Calculated properties

[r²SCAN + SOC] Al2O3 (aluminum(III) oxide) (No. 160): electronic band gap at the r2SCAN+SOC level = 5.06 eV; vs expt.: Al2O3 (R-3c): band gap = 8.8 eV
[r²SCAN+rVV10 with HSE06 band edges] AgGaSiSe4 (No. 82), silicon on the gallium site (remark: further charges may be stable): (+/-) transition level above the valence band = 1.98 eV, (+/-) transition level below the conduction band = 0.67 eV
[DFT (r2SCAN)] FeB-type titanium monosilicide, dilute solid solution of calcium (remark: it replaces Ti): enthalpy of solution at saturation = 2.11 eV, solute-induced volume change = 12.5 Å³ per solute atom
[DFT (r2SCAN)] La3V2N6 (No. 139): spectral reflectance R(λ) at 450 nm = 37 %, spectral reflectance R(λ) at 550 nm = 34 %, spectral reflectance R(λ) at 633 nm = 36 %, spectral reflectance R(λ) at 650 nm = 36 %
[optB88-vdW] Na2CdSnS4 (No. 82): V/N = 27.0 Å³/atom
[DFT (r2SCAN)] Ca2Ni6SiB (R-3m): ε″ (interband, 3 eV) = 8.8, ε″ (interband, 5 eV) = 4.8
[DFT (r2SCAN)] TlHoTe4 (No. 125): density ρ = 7.26 g/cm³, E_hull (compound itself excluded from the hull) = 19 meV atom⁻¹
[DFT (r2SCAN)] HfMnGe (No. 139) (remark: With all its spins parallel, the crystal lies 49 meV per spin above this order in r2SCAN, which is far more than in the model. So its spins don't follow the model, and none of these values can be relied on): site-averaged Mn spin moment (incl. induced contributions) = 3.39 Bohr magnetons
[DFT (r2SCAN)] Y3Ru2Cd (P4/mmm): formation energy = -0.41 eV per atom
[r²SCAN with HSE06 band edges] CsTa3O6(SeO3)2 (No. 164), oxygen interstitial (remark: further charges may be stable): (2+/+) double donor level above the valence band = 1.51 eV, (2+/+) double donor level below the conduction band = 2.63 eV, (+/0) donor level above the valence band = 1.56 eV, donor ionization energy (+/0) = 2.58 eV, (0/2-) transition level above the valence band = 2.36 eV, (0/2-) transition level below the conduction band = 1.79 eV
[hybrid DFT (HSE06)] GaAlSb2 (I-42d), Fe on Ga's site: acceptor ionization energy (0/-) = 0.22 eV, (0/-) acceptor level below the conduction band = 1.20 eV
[DFT (r2SCAN)] La2NiSn6 (Amm2): partial DOS of La 5d states at E_F per eV and La atom = 0.41, partial DOS of La 4f states at E_F per eV and La atom = 0.059, partial DOS of Ni 3d states at E_F per eV and Ni atom = 0.30, partial DOS of Sn 5s states at E_F per eV and Sn atom = 0.026, partial DOS of Sn 5p states at E_F per eV and Sn atom = 0.19